Calculated properties

Formula	Space group	System	Theory	Remark	Result	observed
MnCrS₄	P2/m, no. 10	-	r2SCAN+rVV10	-	imaginary part of the interband dielectric function at 0.5 eV 20; imaginary part of the interband dielectric function at 0.75 eV 14; imaginary part of the interband dielectric function at 1 eV 11; imaginary part of the interband dielectric function at 1.25 eV 12; imaginary part of the interband dielectric function at 1.5 eV 7.7; imaginary part of the interband dielectric function at 2 eV 7.7	-
C8H18O12U	P-1	-	r2SCAN+rVV10	-	modulus of rigidity 8.8 GPa; elastic modulus 22.5 GPa; ν 0.28; density 2.52 g/cc; bulk modulus 15.2 GPa; universal anisotropy 1.8	-
Al2BP2As	P3m1	-1.5% biaxial strain in the (10-10) plane	evGW0@r2SCAN	-	theoretical Eg^dir 2.251 eV	-
potassium tellurate	I4/mmm, no. 139	-	r2SCAN	-	density 4.299 g/cc; mean NN distance 2.131 Å; cell length a 3.959 Å; c-axis lattice parameter 13.30 Å; ⟨dNN⟩ (K site, 9-fold coordination) 2.830 Å	-
MgZnNiF₆	P3̄1c, no. 163	-	r2SCAN+U	-	distance between the nearest magnesium and fluorine atoms 1.98 Å; distance between the nearest nickel and fluorine atoms 2.03 Å; distance between the nearest zinc and fluorine atoms 2.03 Å	-
Ni₄Ga₃Ge	R3, no. 146	-	optPBE-vdW	doubtful: it includes the strain energy of another functional's geometry	formation energy -0.32 eV/atom	-
tetragonal AlInP₂(100) [zincblende (110)] grown on tetragonal AlInAs₂(112) [zincblende (110)], lattice match 3	-	-	r2SCAN+rVV10 with dielectric-dependent hybrid r2SCAN band edges	not checked against measurements	band offset VBM(AlInP₂) − VBM(AlInAs₂) -0.54 eV; band offset CBM(AlInP₂) − CBM(AlInAs₂) 0.25 eV	-
Ge₇Si₆C₃	R3m, no. 160	germanium-site arsenic (site 1 of 7), 4.76% As	PBEsol	-	cell length a 3.619 Å; c-axis lattice parameter 73.18 Å; ⟨dNN⟩ (dopant site, 4-fold coordination) 2.363 Å; relative change in volume per atom 0.084 %	-
Ta₃Ru₃Pt₂	Pmmm, no. 47	-	r2SCAN	-	elastic stiffness C44 176 GPa; elastic stiffness C55 116 GPa; elastic stiffness C66 150 GPa	-
SrCaLaBiO₆	Pc, no. 7	-	HSE06	-	theoretical E_gap 3.93 eV	-
AgReBr₆	R3̄, no. 148	-	r2SCAN+rVV10	-	orbital-resolved DOS at EF for Ag 4d (eV⁻¹ per Ag atom) 0.23; orbital-resolved DOS at EF for Re 5d (eV⁻¹ per Re atom) 1.17; orbital-resolved DOS at EF for Br 4p (eV⁻¹ per Br atom) 0.33	-
ordered In₀.₂₅Ga₀.₇₅P₀.₇₅Sb₀.₂₅	Pm, no. 6	+2.25% shear strain between [010] and [100]	HSE06	-	theoretical Eg^dir 0.540 eV; ΔE vs. the undeformed cell 1.620 meV/atom; shear stress τ 0.971 GPa	-
MgGa₂TeS₆	C2/c, no. 15	-	r2SCAN	-	avg. Bader vol. (Mg) 5.8 Å^3; avg. Bader vol. (Ga) 12.4 Å^3; avg. Bader vol. (Te) 21.3 Å^3; avg. Bader vol. (S) 27.6 Å^3	-
Ba1.5Sr0.5ZnWO6	Fm-3m	random alloy	HSE06	-	band gap from the valence band maximum to the conduction band edge at L 4.91 eV	-
Ca₂MoO₅	C2, no. 5	-	SCAN	doubtful	average electron effective mass 3.43 m₀	-
KLaHf2O6	Amm2	started as Amm2	PBEsol	-	formation energy -3.40 eV/atom	-
V₂MoPt₈	C2/m, no. 12	-	r2SCAN	-	magnitude of e²qQ/h at the Mo site 0.461 MHz; frequency of the uppermost Mo NQR line 0.137 MHz	-
lithium hafnium chloride	P3̄1m, no. 162	-	r2SCAN+D3(BJ)	-	lowest zone-center optical phonon frequency (negative if imaginary) 89.25 cm⁻¹	-
ZrAsO₄	Cm, no. 8	-	r2SCAN	-	electron polaron coupling constant α 2.95; electron polaron stabilization energy 223 meV; Fröhlich polaron coupling constant for holes 5.17; polaron binding energy for holes 405 meV; average longitudinal optical (LO) phonon energy 72 meV	-
EuZn₁₃	Fm3̄c, no. 226	-	r2SCAN	-	mean Bader effective charge QB of Eu 1.35 e; mean Bader effective charge QB of Zn -0.10 e	-
Rb₆HgS₄	P6₃mc, no. 186	-	r2SCAN+rVV10 and r2SCAN	-	frequency of the strongest IR mode 156 cm⁻¹; IR intensity of the most intense mode 692 km/mol; sum of infrared (IR) band intensities 1997 km/mol; wavenumber of the highest-lying longitudinal polar phonon 249 cm⁻¹	-
YRuIrGa2	I-4m2	-	r2SCAN	-	modulus of rigidity 38.5 GPa; elastic modulus 106 GPa; ν 0.37; density 9.72 g/cc; bulk modulus 137 GPa; universal anisotropy 1.4	-
KCeO₂	R3̄m, no. 166	-	r2SCAN+U shifted to the HSE06 gap	-	long-wavelength refractive index 1.85; ε∞ 3.42; refractive index at 589 nm 1.89; long-wavelength Δn 0.093; Δn(589 nm) 0.102; threshold energy for direct absorption of 1 per micrometer 2.84 eV	-
GdScGe	I4/mmm	-	r2SCAN	-	orbital-resolved DOS at EF for Gd 5d (eV⁻¹ per Gd atom) 0.40; orbital-resolved DOS at EF for Gd 4f (eV⁻¹ per Gd atom) 0.005; orbital-resolved DOS at EF for Sc 3d (eV⁻¹ per Sc atom) 0.72; orbital-resolved DOS at EF for Ge 4s (eV⁻¹ per Ge atom) 0.004; orbital-resolved DOS at EF for Ge 4p (eV⁻¹ per Ge atom) 0.086	-
Li₂ZrS₃	C2/m, no. 12	-	r2SCAN	-	E above hull 0.0 meV/atom; atomization energy per atom 4.68 eV/atom; density 3.09 g/cc	-
ErAu₂	I4/mmm, no. 139	-	MACE-MPA-0 (a learned potential that was trained on PBE), at its own relaxed structure and not DFT's	-	V/N 20.9 Å³/atom	volume = 19.94 Å³/atom (diffraction)
Cu₂HgGeSeS₃	Cm, no. 8	at 300 K	r2SCAN	-	cubic-to-harmonic force ratio in percent at classical thermal displacements 23; 4ph percentage of the scattering rate of heat-carrying modes 24; coherence contribution to lattice thermal conductivity in percent 7	-
trirutile-type Al₂TeO₆	-	-	r2SCAN+rVV10	-	modulus of rigidity 148 GPa; elastic modulus 366 GPa	-
PbIn₂SnO₆	R3̄, no. 148	-	LDA	doubtful	harmonic mean of the directional hole effective masses 1.663 m₀	-
Sr₃Y₂UP₆	C2/m, no. 12	-	r2SCAN+rVV10	-	mean Bader effective charge QB of Sr 1.42 e; mean Bader effective charge QB of Y 1.87 e; mean Bader effective charge QB of U 1.85 e; mean Bader effective charge QB of P -1.64 e	-
Ba₂VSe₄	P2₁/m, no. 11	-	r2SCAN+rVV10	-	average second-order on-site IFC of Ba atoms 55 N/m; average second-order on-site IFC of V atoms 264 N/m; average second-order on-site IFC of Se atoms 93 N/m	-
Na₄F	Cmcm, no. 63	-	r2SCAN	-	formation energy -1.12 eV/atom	-